DFT results

Q: What does PBEsol give for SnTa4C2P [P-6m2]?
A: The lowest optical phonon frequency at Γ (imaginary shown as negative) is 74.05 cm-1, the ab-plane electron-phonon resistivity at 300 K is 17.25 μΩ-cm, the c-axis resistivity due to electron-phonon scattering at 300 K is 42.82 μΩ-cm, the λ is 0.494 and the mean free path of electrons at 300 K is 5.983 nm.

Q: What does r2SCAN+rVV10 give for OsC4O4 [Ibam]?
A: The lowest optical phonon frequency at Γ (imaginary shown as negative) is 37.00 cm-1.

Task: estimate the optPBE-vdW result for tin telluride (SnTe) [R-3m] ((0001) biaxial strain, ε = +0.75%).
Answer: lowest optical phonon frequency at Γ (imaginary shown as negative) 40.01 cm-1

Task: estimate the PBEsol result for beta-silicon nitride.
Answer: lowest optical phonon frequency at Γ (imaginary shown as negative) 173.9 cm-1, orientationally averaged electronic relative permittivity ε_r,∞ 4.317, static refractive index n(0) averaged over directions 2.078 and signed birefringence (n_ε − n_ω) 0.019
Experiment gives it an electronic permittivity of 4 and a refractive index of 2.05 (β, at 589 nm, in the basal plane).

Q: What does LDA give for MoWTe4 [Amm2]?
A: The lowest optical phonon frequency at Γ (imaginary shown as negative) is 78.66 cm-1.

Q: What does PBEsol give for silver aluminum sulfide (AgAlS2) [P3m1]?
A: The lowest optical phonon frequency at Γ (imaginary shown as negative) is 46.54 cm-1, the orientationally averaged electronic relative permittivity ε_r,∞ is 8.078, the static refractive index n(0) averaged over directions is 2.842 and the signed birefringence (n_ε − n_ω) is 0.188.
Experiment gives AgAlS2 (chalcopyrite, I-42d) a refractive index of 2.3.

Task: estimate the MACE-MPA-0 (machine-learned potential) result for Zn2SrO3 [Immm].
Answer: lowest optical phonon frequency at Γ (imaginary shown as negative) 86.97 cm-1

Q: What does CHGNet 0.3.0 (machine-learned potential) give for RhMn [Pm-3m] ((110) biaxial strain, ε = +0.8%)?
A: The lowest optical phonon frequency at Γ (imaginary shown as negative) is 67.67 cm-1.

Task: estimate the MACE-MPA-0+D3(BJ) (machine-learned potential) result for ZnCa4O5 [I4].
Answer: lowest optical phonon frequency at Γ (imaginary shown as negative) 115.9 cm-1

Q: What does r2SCAN give for Al2Ga2As3Sb [C2] ((001) biaxial strain, ε = -2%)?
A: The lowest optical phonon frequency at Γ (imaginary shown as negative) is 78.87 cm-1.

Q: What does rVV10 give for Ge2S3 [R-3] (+2% uniaxial strain parallel to [0001])?
A: The lowest optical phonon frequency at Γ (imaginary shown as negative) is 70.95 cm-1.

Q: What does PBEsol give for Ga2MgSi2 [I4/mmm]?
A: The lowest optical phonon frequency at Γ (imaginary shown as negative) is -38.72 cm-1.

Q: What does r2SCAN give for InGaNAs [Pmn2_1] ((001) biaxial strain, ε = -3%)?
A: The lowest optical phonon frequency at Γ (imaginary shown as negative) is 70.11 cm-1.

Q: What does PBEsol give for PbLi2GeS4 [I-42m] (+2.4% [001] uniaxial strain, lateral dimensions fixed)?
A: The lowest optical phonon frequency at Γ (imaginary shown as negative) is 21.66 cm-1, the orientationally averaged electronic relative permittivity ε_r,∞ is 7.775, the static refractive index n(0) averaged over directions is 2.788 and the signed birefringence (n_ε − n_ω) is 0.013.

Task: estimate the PBEsol result for GaRuSr2 [R3m] (pressurized to 3 GPa).
Answer: lowest optical phonon frequency at Γ (imaginary shown as negative) 82.84 cm-1

Q: What does LDA give for ZnPI [Cmcm]?
A: The lowest optical phonon frequency at Γ (imaginary shown as negative) is 39.17 cm-1.